DFT results

crystal & symmetry & case & functional & remark & calculated band-gap energy [eV] & experiment \\
\hline
AsBInP & P3m1, #156 & - & HSE06 hybrid DFT & - & 0.59 & - \\
BaSr$_2$Te$_3$ & P$\bar{3}$m1, #164 & - & DFT-LDA & - & 1.31 & - \\
Ag$_{14}$Mg$_2$Te$_9$ & P$\bar{1}$, #2 & - & HSE06 hybrid DFT & - & 0.65 & - \\
C$_3$MoN$_3$Nb$_5$ & P3m1, #156 & - & TPSS & - & 0.00 & - \\
Cu$_6$MnSe$_8$Ta & F$\bar{4}$3m, #216 & - & HSE06 hybrid DFT & - & 0.57 & - \\
KNb$_3$Pb$_3$Sn$_2$Ti$_6$ & I4mm, #107 & - & r2SCAN+rVV10 & - & 0.00 & - \\
B20 MnSi & P2$_1$3, #198 & +2.25% biaxial (001) strain at constant perpendicular cell length & DFT (PBEsol) & - & 0.00 & unstrained MnSi (P213): band gap = 0 eV (a metal, no gap) \\
C$_3$H$_5$N$_7$O$_7$ & Pc, #7 & - & HSE06 hybrid DFT & - & 3.63 & - \\
LiNa$_2$SbSe$_4$ & I$\bar{4}$, #82 & - & HSE06 hybrid DFT & - & 2.48 & - \\
NaTlOsCl6 & C2 & - & HSE06 hybrid DFT & - & 1.47 & - \\
MnNNi & P2$_1$2$_1$2, #18 & (2,2) superlattice & HSE06 hybrid DFT & doubtful & 0.00 & - \\
CaCd$_2$P$_2$ & P$\bar{3}$m1, #164 & - & HSE06 hybrid DFT & - & 1.60 & band gap = 1.58 eV (powder, photoluminescence) \\
Au$_4$O$_4$Si & P4$_2$/n, #86 & - & r2SCAN0 & - & 2.72 & - \\
Cu2MnSnSeS3 & Cm & - & HSE06 hybrid DFT & - & 1.22 & - \\
I$_4$LiPa & C2/m, #12 & - & r2SCAN+rVV10 & - & 0.53 & - \\
trigonal Se & P3$_1$21, #152 & +1.6% biaxial (11$\bar{2}$0) strain at constant perpendicular cell length & HSE06+D3(BJ) & - & 1.51 & unstrained Se (P3121): band gap = 1.79 eV \\
F$_8$InPt$_2$ & C2/m, #12 & +3% biaxial (010) strain at constant perpendicular cell length & HISS & - & 0.00 & - \\
Ba$_2$BiI & R$\bar{3}$m, #166 & - & DFT (PBEsol) & - & 0.75 & - \\
CoF$_8$Na$_3$Tl$_3$ & R$\bar{3}$m, #166 & - & r2SCAN+U & - & 2.01 & - \\
Cr$_2$MoN$_6$W$_2$Zr & P312, #149 & - & HSE06 hybrid DFT & - & 0.00 & - \\
KBeF3 & P212121 & - & r2SCAN meta-GGA & - & 8.03 & - \\
F$_3$La$_3$SSe$_2$ & R32, #155 & - & HSE06 hybrid DFT & - & 2.30 & - \\
CuLaO$_6$SbSr & Pc, #7 & - & HSE06 hybrid DFT & - & 3.69 & - \\
Ba$_2$MnNpS$_6$ & C2/m, #12 & - & r2SCAN meta-GGA & - & 0.13 & - \\